First-principles data

ordered In0.5Ga0.5Bi (I-42d), (001) plane strained biaxially by +1.2% | DFT (r2SCAN) | volume 35.5 Å³ per atom
ordered BaSe0.5Te0.5 (R-3m) | PET-OMAD-S (machine-learned potential) | volume 38.4 Å³ per atom
Ba3AlN3 (P-1) | hybrid DFT (HSE06) | volume 21.2 Å³ per atom
MnPd6Ga2 (C2/m) | DFT (r2SCAN) | volume 14.7 Å³ per atom
Sc5GaGe2 (I4/mcm) | DFT (r2SCAN) | volume 20.5 Å³ per atom
gamma-zirconium monohydride | rSCAN | volume 13.1 Å³ per atom; vs experiment: volume 13.01 Å³/atom (diffraction)
ordered AlP0.5Sb0.5 (Pmc2_1) | hybrid DFT (HSE06) | volume 24.5 Å³ per atom
Cu3SnP7 (P21/m) | DFT (r2SCAN) | volume 17.6 Å³ per atom
LiZn7Ni7AlO16 (R3m) | r2SCAN+U | volume 9.3 Å³ per atom
Ru5RhAl6 (Cmmm) | DFT (r2SCAN) | volume 13.2 Å³ per atom
MnGeSi2N5 (P2_1/m) | DFT (r2SCAN) | volume 11.0 Å³ per atom
ordered TiPdGe0.5Si0.5 (R3m), (0001) plane strained biaxially by +1.2% | DFT-PBEsol | volume 16.9 Å³ per atom
Sr3Al2Sn4 (C2/m) | DFT (r2SCAN) | volume 29.7 Å³ per atom
K4OBrI (I4mm) | DFT (r2SCAN) | volume 33.0 Å³ per atom
metaboric acid (P2_12_12_1) | r2SCAN+rVV10 | volume 6.7 Å³ per atom; vs experiment: HBO2 (P21/c): volume 8.87 Å³/atom (diffraction)
ordered Hf0.5Zr0.5Ni2Si2 (Cmmm) | MACE-MPA-0 (machine-learned potential) | volume 13.7 Å³ per atom
Cu3AlGeS5 (Cc) | DFT (r2SCAN) | volume 18.3 Å³ per atom
YPt2Ge2 (P4/nmm), at 9 GPa | DFT (r2SCAN) | volume 17.3 Å³ per atom
HfPd (P4/nmm) | PET-OMat-S (machine-learned potential) | volume 18.4 Å³ per atom
ScAlBi2O6 (Cm) | MACE-MPA-0 (machine-learned potential) | volume 13.7 Å³ per atom
NaBe2AlO4 (R-3m) | DFT (r2SCAN) | volume 8.2 Å³ per atom
GeSiON2 (Cm) | DFT (r2SCAN) | volume 12.7 Å³ per atom
CsKPo (Pnma) | r2SCAN+rVV10 | volume 47.5 Å³ per atom
Sc8C2Bi3Pb (Amm2) | DFT-PBEsol (remark: doubtful: it relaxed to a cell whose proportions differ from the given one's by over 8%) | volume 21.2 Å³ per atom
AsS2 (C2/m), -1% strain applied along the [010] axis | rev-vdW-DF2 | volume 22.8 Å³ per atom
LiEu3O4 (Pnma) | DFT (r2SCAN) | volume 14.2 Å³ per atom; vs experiment: volume 14.51 Å³/atom (diffraction)
BaCa2MgSnSiO8 (P3) | DFT (r2SCAN) | volume 13.5 Å³ per atom
TlRa2Cu2CmO7 (Pmm2) | r2SCAN+U | volume 15.4 Å³ per atom
MnIr2Se4 (Fd-3m) | DFT (r2SCAN) | volume 21.1 Å³ per atom
rocksaline MgWN2, (0001) plane strained biaxially by -1% | DFT (r2SCAN) | volume 9.5 Å³ per atom
ordered Ni3Ge0.5Si0.5 (P4/mmm) | DFT (r2SCAN) | volume 10.7 Å³ per atom
Li6CoFe(CO3)2(PO4)2 (Pm) | r2SCAN+U | volume 10.1 Å³ per atom